Calculated properties

In2 O5 Zn2 (space group P63/mmc); r2SCAN; electron occupation of the 2p subshell per oxygen atom: 5.1; oxygen 2p band centre (filled states only, valence band top at zero): -2.29 eV
Sr2Pd6Ge (space group P-3m1); HSE06; theoretical energy gap: 0.00 eV
In2 O7 V2 (space group C2/m); Boltzmann equation in r2SCAN+U+rVV10 (remark: without scattering by spins); lattice thermal conductivity along the least conductive direction at 300 K (BTE, r2SCAN+U): 4.54 W m⁻¹ K⁻¹; lattice thermal conductivity anisotropy κ_max/κ_min at 300 K (r2SCAN+U, BTE): 1.11; Tr(κ_ph)/3 at 300 K from the phonon Boltzmann equation at the r2SCAN+U level: 4.78 W m⁻¹ K⁻¹; orientationally averaged lattice contribution to the thermal conductivity for a crystallite size of 50 nm at 300 K (vdW-corrected r2SCAN+U): 3 W m⁻¹ K⁻¹
Pd4S (space group P-421c), +1% uniaxial strain along [110]; PBEsol (remark: without LO-TO splitting); highest optical phonon frequency at Γ: 333 cm-1
CaCu5 (space group R32); r2SCAN; wavelength of the dip in reflectivity: 500 nm; reflectance at the dip minimum: 48 %
GeO2 (germanium(IV) oxide) (space group I41/amd); r2SCAN; volume: 10.3 A^3/atom; vs experiment: GeO2 (P42/mnm): volume = 9.22 Å³/atom (diffraction)
Sr2YTaO6 (space group P21/c); r2SCAN; highest infrared-active longitudinal optical mode frequency: 701 cm-1
BiSF (space group P63mc); r2SCAN+rVV10; formation enthalpy: -1.40 eV/atom
Ge2 Rh6 Sn1 Ti3 (space group Immm); PBEsol; volume: 14.3 A^3/atom
Li4P2O7 (space group P-1), at 300 K; r2SCAN; frequency at 50% cumulative lattice thermal conductivity for 100 nm grains: 74 cm-1; frequency at 90% cumulative lattice thermal conductivity for 100 nm grains: 180 cm-1
Cs1 O6 Pu1 U1 (space group Imma); r2SCAN; magnitude of the spin contribution to the plutonium magnetic moment in the presence of SOC: 2.55 μ_B; net spin moment with SOC: 2.84 μB per formula unit
La2MnVS6 (space group P21/c); r2SCAN; normalized first moment of the occupied V 3d projected density of states about E_F: -2.22 eV; electron occupation of the 3p subshell per sulfur atom: 4.7; normalized first moment of the occupied S 3p projected density of states about E_F: -2.87 eV